compound & symmetry & case & method & E_vac − EF [eV] & experiment \\
\hline
AlNiNO & P4/nmm, #129 & (101) slab, 12.5 Å film & HSE06 & 4.10 & - \\
CsCl-type AlNi & - & (221) slab, no spin & r2SCAN & 4.61 & AlNi (CsCl structure (B2), Pm-3m): work function = 4.81 eV ((110) face, photoemission low-energy cutoff) \\
Pt4YCaSi4 & P4mm, #99 & (100) slab, terminated by CaPt2Si2 over YPt2Si2 & r2SCAN & 4.14 & - \\
Mo4W5 & C2/m, #12 & (100) slab, 18.9 Å film & PBEsol & 4.15 & - \\